formula, symmetry, system, experimental value, functional, volume [Å³/atom]
Ag, Fm-3m, -0.8% uniaxial strain along [111], unstrained Ag (Fm-3m): volume = 17.06 Å³/atom (diffraction), SCC-DFTB (tight binding), 19.2
RbKZnSn, No. 11, -, -, HSE06, 38.3
Zn3MoN4, No. 121, -, "Zn3MoN4 (Pmn21): volume = 12.33 Å³/atom (295 K, diffraction)", r2SCAN, 12.1
SrSb2S4, No. 63, -, -, r2SCAN+rVV10, 24.5
K2NiC25N(PF6)F4, No. 1, -, -, r2SCAN+rVV10, 12.9
ZrTi2Sn, No. 63, -, -, r2SCAN, 20.1
Pd2AuIn, P4/mmm, -, -, r2SCAN, 16.6
C6Cl2N2S4, No. 14, -, "volume = 16.90 Å³/atom (293 K, diffraction)", rVV10, 16.5
Ti3AuN, No. 194, -, -, SCAN+rVV10, 13.7
TbCl2F, C2/c, -, -, r2SCAN, 20.7
BaLaAgTe2Se, No. 63, -, -, r2SCAN+rVV10, 31.9
CsAlSbH, No. 160, -, -, PET-MAD-S 1.6 (machine-learned potential), 29.4